Simulation summary

NiSi in Pmmn, +0.75% biaxial strain in the (001) plane
functional: DFT-PBE
lowest optical phonon at the zone centre (negative if imaginary): 170.8 cm⁻¹

rock-salt MgS in Fm3̄m
functional: PET-OMAD-S (machine-learned potential)
remark: without LO-TO splitting
highest zone-center phonon: 250 cm-1
experiment: highest zone-centre phonon = 240 cm⁻¹ (infrared spectroscopy)

TlAgTe2 in I-4m2
functional: DFT (r2SCAN)
magnetic moment: 0.00 μB/atom

NaLi₂InP₂ in I4̄2d
functional: r2SCAN+rVV10
density: 2.96 g/cm³
energy above competing phases: 41 meV/atom
cohesive energy: 2.97 eV/atom

Nb₂Pt₂GaAl in P4̄m2
functional: hybrid DFT (HSE06)
static dielectric constant: 28.1

(SOBr₂)(SO₂Cl₂) in P1
functional: r2SCAN+D4
formation energy: -0.65 eV/atom

BiCuOS in P4/nmm
functional: DFT-PBE
magnetic moment: 0.00 μB/atom

LiHg₃ in P6₃/mmc
functional: DFT-PBEsol
phonon-limited resistivity at 300 K along the best direction: 14.16 μΩ cm
ratio of the highest to the lowest resistivity by direction: 1.29
phonon-limited resistivity at 77 K by Ziman's formula: 3.84 μΩ cm
rise of the phonon-limited resistivity with temperature at 300 K: 0.34 % per K
Drude lifetime of the electrons at 300 K: 6.1 fs
plasma energy in PBEsol: 6.95 eV

NpO₃ in R3̄m
functional: DFT (r2SCAN)
density: 11.71 g/cm³
cohesive energy: 5.45 eV/atom

InBPSb in P3m1
functional: DFT-PBEsol
remark: without LO-TO splitting
highest zone-center phonon: 658 cm-1

LiCoAs in P4/nmm
functional: DFT (r2SCAN)
root-mean-square Fermi velocity: 3.17 10⁵ m/s
excess of the majority spin's squared plasma frequency over the minority's: 0.0 eV²

ilmenite-type MgGeO₃
functional: DFT-PBEsol
formation energy: -2.27 eV/atom
experiment: MgGeO3 (phase not stated): formation enthalpy = -1208.3 kJ/mol (298 K)

fcc Ca, under biaxial strain of -4.5% in the (001) plane
functional: DFT-PBEsol
density: 1.712 g/cm³
mean distance to the nearest neighbour: 3.684 Å
shortest distance from Ca to its first shell of neighbours: 3.684 Å
longest distance from Ca to its first shell of neighbours: 3.872 Å
strain normal to the (001) plane: 5.033 %
experiment: unstrained Ca (α fcc, Fm-3m): density = 1.55 g/cm³ (298 K)

SmScO₃ in Pnma
functional: DFT (r2SCAN)
volume: 12.7 Å³/atom
experiment: volume = 12.70 Å³/atom (diffraction)

KZnAs in P6̄m2
functional: DFT (r2SCAN)
magnetic moment: 0.00 μB/atom

TaAs₂S₂ in P3m1
functional: r2SCAN+D3
magnetic moment: 0.00 μB/atom